Q: What does PBEsol give for InAuAgBa₂ (Pmmm, orthorhombic)?
A: The volume per atom is 29.8 Å³ per atom.

Q: What does r2SCAN give for ZnAu₆Ag₅ (C2/m, monoclinic)?
A: The absorption cross section per unit volume of a small sphere in water from 400 to 700 nm is 39 μm²/μm³ and the absorption cross section per unit volume of a small sphere in water from 700 to 1350 nm is 0.73 μm²/μm³.

Task: estimate the r2SCAN result for NbInNiSe₃ (P2₁/m, monoclinic).
Answer: resistivity × MFP, worst axis 571 ×10⁻¹⁶ Ω m²

Task: estimate the r2SCAN result for Al₂Fe (Fddd, orthorhombic).
Answer: average phonon frequency 278 cm-1, ΘD from the first moment of the phonon DOS 533 K, widest phononic band gap 0 cm-1, zero-point vibrational energy 51.6 meV per atom and mass-specific isochoric heat capacity at 298 K 0.581 J/(g K)

Task: estimate the HSE06 result for LaBi3Te6 (P21/m).
Answer: theoretical band-gap energy 1.13 eV

Task: estimate the PBEsol result for MgInCoCl6 (P312).
Answer: hole effective mass (harmonic mean over directions) 0.345 m₀

Q: What does r2SCAN give for InAuZr₂ (I4/mmm, tetragonal)?
A: The reflectance dip wavelength is 570 nm and the reflectance at the dip minimum is 41 %.

Task: estimate the r²SCAN+rVV10 with HSE06 band edges result for Cd on Se's site in Mg2CdSe3 (Cc) (site 4a at 0.37 0.09 0.12, in the growth that favours it most).
Answer: energy of formation for net charge +4 with the electron chemical potential at the VBM -0.32 eV, energy of formation for net charge +3 with the electron chemical potential at the VBM -0.49 eV, energy of formation for net charge +2 with the electron chemical potential at the VBM -0.48 eV, energy of formation for net charge +1 with the electron chemical potential at the VBM 1.27 eV, energy of formation for net charge 0 with the electron chemical potential at the VBM 3.08 eV and energy of formation for net charge -1 with the electron chemical potential at the VBM 6.19 eV

Task: estimate the r2SCAN result for KNaAmF6 (P-1).
Answer: separation of the two highest valence bands in the VBM spin channel 0.01 eV and energy separation between the spin-up and spin-down valence-band maxima 1.47 eV

Q: What does r2SCAN give for In₃Pt₄Ba₂ (Cmce, orthorhombic)?
A: The hyperbolic spectral bandwidth Δ(ħω) is 0.00 eV and the mean imaginary dielectric constant ε₂ due to interband transitions at wavelengths of 800 to 2500 nm is 43.

Q: What does r²SCAN+U give for the (110) facet of FeMgSi₂O₆ (C2/c, monoclinic) (terminated by O over Fe, from the bulk band edges)?
A: The surface ionization potential is 5.83 eV.

Q: What does r²SCAN+rVV10 with HSE06 band edges give for trigonal La₂O₃(011̄1)/TiO₂(100) [P4₂/mnm]?
A: The VBO (La₂O₃ − TiO₂) is 0.750 eV and the CBO (La₂O₃ − TiO₂) is 2.65 eV.

Task: estimate the HSE06 result for TaSiGe (P3₁12, trigonal).
Answer: density of states within about 0.2 eV of the Fermi energy 0.284 states/eV per atom

Task: estimate the r2SCAN result for kesterite SnBeCu₂S₄.
Answer: magnetization M 0.00 μ_B/atom

Task: estimate the r²SCAN+rVV10 result for AgYSr₂Se₄ (P2/m, monoclinic).
Answer: average on-site force constant of Ag 11 N/m, average on-site force constant of Sr 84 N/m, average on-site force constant of Y 103 N/m and average on-site force constant of Se 81 N/m

Q: What does r2SCAN give for Mg₃₀CuCaO₃₂ (P4/mmm, tetragonal) (remark: without LO-TO splitting)?
A: The ω_max(Γ) is 647 cm-1.

Task: estimate the r²SCAN+rVV10 result for SnSeS (C2/m, monoclinic) (evaluated at temperature T = 600 K).
Answer: frequency ω at which the normalized cumulative κL reaches 50% 46 cm-1 and frequency ω at which the normalized cumulative κL reaches 90% 111 cm-1

Task: estimate the r²SCAN with HSE06 band edges result for a crystalline Nb₃Re gate on a-HfO₂, interfacial oxygen 4.5 nm⁻² (remark: a learned potential made the glass; doubtful).
Answer: EF − Ev at the interface 3.938 eV

Q: What does PBEsol+U give for N substituting for O (2-fold site) in UH2O4 (Cmce) (1 in 24)?
A: The net μ_spin per cell is 1 μB and the largest atomic spin magnetic moment is 0.352 μB.

Q: What does r2SCAN give for ordered ScPtGa₀.₅Al₁.₅ (Cm, monoclinic)?
A: The elastic modulus c11 is 219 GPa, the elastic modulus c12 is 80.3 GPa, the elastic modulus c13 is 76.0 GPa, the elastic modulus c22 is 222 GPa, the elastic modulus c23 is 112 GPa and the elastic modulus c33 is 163 GPa.

Task: estimate the PET-MAD-S 1.6 (machine-learned potential) result for β-V₂Mg₂O₇.
Answer: volume per atom 12.1 Å³ per atom
Experiment gives it a volume of 12.13 Å³/atom (diffraction).

Q: What does HSE06 give for BiRuF6 (R-3)?
A: The theoretical band-gap energy is 2.65 eV.

Q: What does r2SCAN give for Fe₆Mn₆Zr (Cm, monoclinic)?
A: The average Bader volume of Zr is 15.0 Å³, the average Bader volume of Mn is 13.4 Å³ and the average Bader volume of Fe is 13.7 Å³.

Q: What does r2SCAN give for melt-quenched amorphous SiAlGeOx (Si:Al:Ge = 62:31:7) (remark: a learned potential made the glass)?
A: The static dielectric constant is 5.003.